Calculated properties

Compound	Symmetry	Method	Remark	net spin magnetization [T]	observed
trigonal AgMnSe₂	P3m1, no. 156	r2SCAN + spin-orbit coupling	-	0.54	-
hexagonal Mg₂V₃O₈	P6₃mc, no. 186	r2SCAN + spin-orbit coupling	-	0.26	-
trigonal NaInWF₆	P3̄1c, no. 163	r2SCAN + spin-orbit coupling	may be wrong, to judge by measurements	0.14	-
hexagonal Laves phase HfFe₂	-	r2SCAN + spin-orbit coupling	-	0.98	HfFe2 (Fd-3m): saturation moment per atom 1.12 μB (4.2 K, saturation magnetization)
tetragonal MnNi₉Sn₂	P4/mmm, no. 123	r2SCAN + spin-orbit coupling	-	0.54	-
rhombohedral Y₃MgNi₁₄	R3m, no. 160	r2SCAN + spin-orbit coupling	-	0.21	-
hexagonal Ti₃Fe₂Ga₃	P6̄2m, no. 189	r2SCAN + spin-orbit coupling	-	0.18	-
orthorhombic MgMnZn₆	Pmm2, no. 25	r2SCAN + spin-orbit coupling	-	0.38	-
monoclinic V₂Ni₆Ru	C2/m, no. 12	r2SCAN + spin-orbit coupling	-	0.20	-
Ni5Pt6	P2/m	r2SCAN + spin-orbit coupling	-	0.52	-
tetragonal MnPt₅Au₂	I4/mmm, no. 139	r2SCAN + spin-orbit coupling	-	0.51	-
cubic RbEuIrH₆	F4̄3m, no. 216	r2SCAN + spin-orbit coupling	-	0.67	-